Calculated properties

We ran r2SCAN+rVV10 on La2YP2 [P4/mbm] and found that its spontaneous magnetization is 0.043 T and its spin polarisation P(EF) is 25 %.
When WFe2Zn [Fm-3m] is calculated with r2SCAN, the plasma energy is 3.32 eV, the rms electron group velocity at EF is 4.35 ×10⁵ m/s and the ρλ is 20.2 ×10⁻¹⁶ Ω m².
When Lu2Mo4O15 [P2_1/c] is calculated with HSE06, the electronic contribution to the dielectric constant is 3.35, the RI is 1.83, the n_max − n_min is 0.049, the sub-bandgap reflectance is 0.086 and the αel is 33.9 Å³ per formula unit.
We ran r2SCAN on YTiBO5 [C2/c] (remark: has imaginary modes; without LO-TO splitting) and found that its highest optical phonon frequency at Γ is 968 cm-1.
When RhIr3 [Pm-3m] is calculated with r2SCAN, the volume per atom is 14.1 Å³ per atom.
When Fe4CoNiPd2Al8 [P4/mmm] is calculated with r2SCAN+rVV10, the incompressibility is 154 GPa.
When AgPdTe [P4/nmm] is calculated with r2SCAN, the avg. Bader vol. (Ag) is 19.1 Å³, the avg. Bader vol. (Pd) is 16.6 Å³ and the avg. Bader vol. (Te) is 26.2 Å³.
We ran r2SCAN+rVV10 with HSE06 band edges on 1L-MoSTe/1L-PdSe2 and found that its CBO (MoSTe relative to PdSe2) is 0.349 eV.
When the (11-20) surface plane of SrRuFeO6 [P312] (5.0 Å thin film) is calculated with r2SCAN+rVV10, the surface electron affinity is 5.20 eV.
When IrB [P6_3/mmc] is calculated with r2SCAN, the DOS near EF (about ±0.2 eV) is 0.141 states/eV per atom.
We ran r2SCAN+rVV10 and r2SCAN on Ga4SnSb2Te [I-42m] (remark: signs depend on the cell's orientation) and found that its e14 coefficient is 0.30 C/m2 and its e36 coefficient is 0.29 C/m2.
We ran HISS+SOC on TeS2 [P41212] and found that its theoretical direct band gap is 2.056 eV.
We ran r2SCAN+rVV10 on Cs2SrCuCl6 [I4/mmm] and found that its in-plane (ab) electron effective mass is 12 m_0.
We ran HSE06 on Cs3KMn2Br8 [P-3m1] and found that its theoretical band-gap energy is 4.85 eV.
We ran r2SCAN on Na3LiZr2S6 [C2/m] and found that its avg. Bader vol. (Na) is 9.0 Å³, its avg. Bader vol. (Li) is 3.8 Å³, its avg. Bader vol. (Zr) is 12.4 Å³ and its avg. Bader vol. (S) is 31.3 Å³.
We ran HSE06 on LaPtNi3Pd [Imma] and found that its DOS near EF (about ±0.4 eV) is 0.622 states/eV per atom.
When La2Au3 [R-3m] is calculated with r2SCAN, the ⟨q_Bader⟩(La) is 1.59 e and the ⟨q_Bader⟩(Au) is -1.06 e.
When orthorhombic perovskite MgGeO3 is calculated with r2SCAN, the formation enthalpy is -2.25 eV per atom. As measured, MgGeO3 (phase not stated) has a formation enthalpy of -1208.3 kJ/mol, or -2.5046 eV/atom (298 K).
We ran HSE06 on CsKAuP [P2_1/m] and found that its theoretical band-gap energy is 1.36 eV.
We ran r2SCAN+U on In2MoSbO8 [Cmmm] (at 300 K) and found that its wavenumber below which vibrational modes carry 50% of the heat current is 89 cm-1 and its wavenumber below which vibrational modes carry 90% of the heat current is 220 cm-1.
We ran r2SCAN+rVV10 on B1 NaF and found that its elastic shear modulus is 37 GPa and its elastic modulus (E) is 91 GPa. Experimentally, it has a shear modulus of 31.4 GPa (298 K, ultrasonic pulse superposition) and a Young's modulus of 76 GPa.
We ran r2SCAN on Ti2RuNi2Ga5 [P4/mmm] and found that its density is 8.002 g/cc, its average nearest-neighbour interatomic distance is 2.588 Å, its lattice parameter along the a axis is 2.907 Å, its cell length c is 16.27 Å and its d_avg (Ga site to first-shell neighbours) is 2.738 Å.
When K2Ir(IO3)6 [R-3] is calculated with r2SCAN, the modulus of the iodine nuclear quadrupole coupling e²Qq/h is 937 MHz and the highest nuclear quadrupole resonance frequency of iodine is 277 MHz.
We ran r2SCAN on Sr2CuF8 [P-1] and found that its Cu 3d electron count per atom (filled states) is 8.8, its mean energy of the filled copper 3d states measured from the valence band edge is -2.64 eV, its F 2p electron count per atom (filled states) is 5.6 and its mean energy of the filled fluorine 2p states measured from the valence band edge is -2.00 eV.